Calculated properties

Compound & Space group & System & measured & Theory & Remark & Result \\
\hline
C13H15IO4 & P1 & - & - & r²SCAN+rVV10 & - & electrons per atom (filled shells, C 2p) 2.8; band centre from the valence band top (filled shells, C 2p) -4.90 eV; electrons per atom (filled shells, H 1s) 0.7; band centre from the valence band top (filled shells, H 1s) -5.49 eV; electrons per atom (filled shells, O 2p) 4.5; band centre from the valence band top (filled shells, O 2p) -3.86 eV \\
BaBS3 & P1 & - & - & DFT-HSE06 & - & electronic permittivity 4.25; refractive index 2.06; birefringence 0.327; reflectance below the gap 0.120; electronic polarisability 15.5 Å³ per formula unit \\
CaZn10Al2 & Fmmm & - & - & DFT-r2SCAN & - & bulk modulus 81 GPa \\
Ba3In2Te4 & P-3m1 & - & - & DFT-r2SCAN & - & magnetic moment 0.0 μB/atom \\
Pt5GeSb & P4/mmm & - & - & DFT-r2SCAN & - & unscreened plasma energy of free electrons 4.41 eV; least unscreened plasma energy over polarisations 4.07 eV; lowest plasmon 15.18 eV; sunlight absorbed by an opaque piece 40 %; daylight through a 10 nm film 13 %; width of hyperbolic range 0.00 eV \\
melt-quenched amorphous La2Hf2O7 & - & hydrogen atom occupying an oxygen site, arithmetic mean over sites, Fermi level at E_V, with respect to molecular H2 and molecular O2 & - & DFT-r2SCAN & the same calculation in HSE06 failed its lab check; a learned potential made the glass & formation energy (charge +1) 1.91 eV; formation energy (charge 0) 5.57 eV; formation energy (charge -1) 9.24 eV \\
LaAgMgFeO6 & Pc & - & - & r²SCAN+U & - & distance to the next valence band of its spin 0.00 eV \\
Cs4Ca3PuCl12 & Im-3m & - & - & r²SCAN+U & - & magnetic moment 0.3 μB/atom \\
Y2Ag2Sn3 & Cmcm & - & - & DFT-r2SCAN & - & interband ε2 (3 eV) 17; interband ε2 (5 eV) 6.8 \\
lüneburgite (Mg3[BPO4(OH)3]2·6H2O) & - & - & - & r²SCAN+rVV10 & - & elastic constant (C11) 125 GPa; elastic constant (C12) 25.7 GPa; elastic constant (C13) 28.9 GPa; elastic constant (C22) 121 GPa; elastic constant (C23) 23.9 GPa; elastic constant (C33) 117 GPa \\
HgAl2Se2 & R-3m & (0001)-oriented surface & - & HSE06, as a correction to r²SCAN+rVV10 & from the mean of two faces 0.3 eV apart & surface ionisation energy by HSE06 5.89 eV; surface electron affinity by HSE06 at the most stable face 4.08 eV \\
Sr3BiRhO6 & R-3c & - & - & DFT-r2SCAN & - & highest phonon frequency 560 cm-1; highest longitudinal phonon frequency at gamma 560 cm-1; mean phonon frequency 264 cm-1; Debye temperature of the mean phonon frequency 507 K; widest phonon gap 41 cm-1; zero point energy 49.1 meV/atom \\
Zn2GeSiP4 & I-42m & - & - & HISS+SOC & - & calculated band gap 1.5 eV \\
Mg4Ag6InHg & P2/m & - & - & DFT (LDA) & - & density of states within about 0.4 eV of the Fermi level 0.246 states/eV per atom \\
delafossite ScCuO2 & R-3m & -2.4% uniaxial strain along [0001] & - & DFT-PBEsol & - & lowest optical phonon at the zone centre (negative if imaginary) 127.7 cm⁻¹; mean lattice thermal conductivity at 300 K 10.89 W/(m K); lattice thermal conductivity across the c axis at 300 K 11.98 W/(m K); mean lattice thermal conductivity at 300 K with a single isotope of each element 10.97 W/(m K) \\
Ni2Pd3Au & P4/mmm & - & - & DFT-r2SCAN & - & magnetisation 0.37 T; spin polarisation at Fermi level -73 % \\
Sr2AlNbO6 & Fm-3m & - & - & GLLB-SC & doubtful & hole mass (harmonic mean over directions) 1.430 m_e \\
La2SnSe & I41/amd & - & - & r²SCAN+rVV10 & - & interband ε2 (0.5 eV) 25; interband ε2 (0.75 eV) 20; interband ε2 (1 eV) 17; interband ε2 (1.25 eV) 15; interband ε2 (1.5 eV) 12; interband ε2 (2 eV) 8.8 \\
Ca2AgSn & P4/mmm & - & - & DFT-r2SCAN & - & field gradient Vzz (Ca) -1.16 ×10²¹ V/m²; field gradient's asymmetry (Ca) 0.35; quadrupole coupling size (Ca) 1.14 MHz; highest NQR line (Ca) 0.241 MHz; field gradient Vzz (Ag) -4.06 ×10²¹ V/m²; field gradient's asymmetry (Ag) 0.00 \\
MgZn3SeTe3 & P3m1 & same cell size and shape as MgCd3SeTe3 & - & DFT-r2SCAN & - & electron effective mass 0.12 m_e \\
HgO & P3221 & - & HgO (Pnma): band gap = 2.2 eV (at an unstated temperature) & DFT-HSE06 & - & calculated least direct gap 2.60 eV; calculated band gap with spin-orbit coupling 2.41 eV; calculated least direct gap with spin-orbit coupling 2.61 eV \\
CaMgSi & P-62m & - & - & DFT-r2SCAN & - & electrons per atom (filled shells, Si 3p) 4.4; band centre from the valence band top (filled shells, Si 3p) -1.98 eV \\
ScZn11Al & Imm2 & - & - & DFT-r2SCAN & - & formation energy -0.2 eV/atom \\
Sc4NiC2 & Cmcm & - & - & DFT-r2SCAN & - & states at the Fermi level 0.55 per eV per atom \\
NdScSb & I4/mmm & (101)-oriented surface, terminated by half a layer of Sc over Nd & - & r²SCAN+rVV10 & - & tensile surface stress averaged over directions 1.1 N/m \\
Au5AgSb & P4/mmm & neutral antimony-site vacancy, 28-atom supercell, referenced to the pure elements & - & DFT-HSE06 & doubtful: it includes the strain energy of another functional's geometry & formation energy 0.9 eV \\